Formula; Space group; System; Theory; Remark; Result; measured
IrPt5; C2/m, No. 12; -; DFT (r2SCAN); -; V/N 15.1 Å³ per atom; -
OS2Tb2; P2_1/c, No. 14; -; DFT (r2SCAN); -; V/N 19.5 Å³ per atom; -
CdHgS2; I-42d, No. 122; (100) in-plane biaxial strain of +0.5%; SevenNet-0+D3(BJ) (machine-learned potential); -; frequency of the lowest Γ-point optical mode (negative values denote imaginary frequencies) 26.08 1/cm; -
MgNiO4Si; Pnma, No. 62; -; r2SCAN+U; -; "slope of Eg versus pressure 10.1 meV/GPa; calculated change in band gap per unit volumetric strain -1.43 eV; calculated volume deformation potential of the minimum direct band gap -1.43 eV; logarithmic volume derivative of the magnetic moment 0.00; modulus of hydrostatic compression 141 GPa"; -
a-Al2O3–SnO2–In2O3 (28.1 mol% Al2O3, 51.9 mol% SnO2, 20 mol% In2O3); -; -; r2SCAN+rVV10; "a learned potential made the glass; this method failed its lab check; its conductivities tend to be low"; "AF thermal conductivity at 300 K 0.821 W/mK; thermal diffusivity at 300 K 0.333 mm²/s"; -
BaN2OW; Pna2_1, No. 33; -; r2SCANh; -; static εr 22.8; -
Sr2ScSbO6; P21/c; -; GW (G0W0 from r2SCAN); -; calculated bandgap 6.56 eV; -
Ru2W(118); I4_1/amd, No. 141; -; DFT (r2SCAN); -; surface energy σ 2.92 J m-2; -
AlMoSb(100); I4mm, No. 107; 5.2 Å slab; SevenNet-0 (machine-learned potential); -; surface energy σ 0.89 J m-2; -
S3SnSr; Pnma, No. 62; -; HSE06 + spin-orbit coupling; -; "thermoelectric power of the undoped crystal parallel to the a axis at 900 K 532 μV/K; intrinsic b-axis thermopower at 900 K -414 μV/K; intrinsic c-axis thermopower at 900 K -923 μV/K"; -
Ba7Nb4O21Ta2; R-3m, No. 166; -; DFT (r2SCAN); -; "tantalum electric field gradient (Vzz) 5.28 ×10²¹ V/m²; Ta-site field-gradient asymmetry parameter 0.00; magnitude of the Ta quadrupole coupling constant 404 MHz; highest ν_NQR(Ta) 86.7 MHz"; -
Sr2GeN2; Cmce; -; HSE06 + spin-orbit coupling; -; "undoped Seebeck coefficient α at 300 K (scattering rate ∝ DOS) 53 μV/K; undoped Seebeck coefficient α at 600 K (scattering rate ∝ DOS) 37 μV/K; undoped Seebeck coefficient α at 900 K (scattering rate ∝ DOS) 23 μV/K"; -
Nb3Si(100); I-4, No. 82; Nb termination above Si; DFT (r2SCAN); -; WF 3.93 eV; -
Zn4MnO5; Cm; -; r2SCAN+U; -; ΔEf -1.75 eV/atom; -
BaBi2Ni2; I4/mmm, No. 139; -; DFT (r2SCAN); -; "ħω_p (intraband, unscreened) 3.72 eV; minimum unscreened plasma energy over polarizations 3.05 eV; position of the lowest plasmon resonance 11.44 eV; plasmonic quality factor −ε1/ε2 at 633 nm 0.08; solar absorptance αs (opaque) 50 %; visible light transmission (VLT) through a 10 nm film 44 %"; -
Ti2V2GeSi; P4mm; Nb substituting for V, 1 in 8; SG4; doubtful: it includes the strain energy of another functional's geometry; substitutional energy 0.34 eV; -
IrLa3Pt2Sn3; P-62m, No. 189; -; DFT (r2SCAN); -; "CIELAB lightness 74; a* (CIELAB colour) 5; b* (CIELAB color) 0.00; C* (CIELAB color) 5"; -
V3O5; Cmc21; -; r2SCAN+U; -; V/N 11.2 Å³ per atom; V3O5 (C2/c): volume 10.17 Å³/atom (diffraction)
GeIn2Se4; C2/m, No. 12; -; r2SCAN+rVV10; -; "indium electric field gradient (Vzz) -3.84 ×10²¹ V/m²; In-site field-gradient asymmetry parameter 0.42; magnitude of the In quadrupole coupling constant 71.6 MHz; highest ν_NQR(In) 11.8 MHz; germanium electric field gradient (Vzz) -1.42 ×10²¹ V/m²; Ge-site field-gradient asymmetry parameter 0.72"; -
Hg4CdSe2Te3; Imm2; -0.5% biaxial strain in the (010) plane; DFT (PBEsol); -; frequency of the lowest Γ-point optical mode (negative values denote imaginary frequencies) 15.01 1/cm; -
La2PuTe6Tl3; C2/m, No. 12; -; r2SCAN+rVV10; -; calculated bandgap 0.63 eV; -
Au3GaMn; P2_1/m, No. 11; -; DFT (PBEsol); -; magnetization M 0.81 μB per atom; -
B2IrMo2(100); Pnnm, No. 58; Mo termination above IrB2; DFT (r2SCAN); -; outward relaxation of surface Mo atoms relative to the slab center -0.13 Å; -
LaAu2Al4Si; P4/nmm; -; DFT (r2SCAN); -; V/N 19.2 Å³ per atom; -